Simulation summary

When Ca2CuO3 (space group No. 71) is calculated with r2SCANh, the Debye temperature TD is 590 K. Experiment gives Ca2CuO3 (Immm) a Debye temperature of 513 K (polycrystal, calorimetric, heat capacity fit).
We ran r2SCAN0 on LiNbO3-type LiTaO3 and found that its Debye temperature TD is 551 K. In the lab, it shows a Debye temperature of 452 K (diffraction, tantalum-rich crystal, X-ray Debye-Waller factor).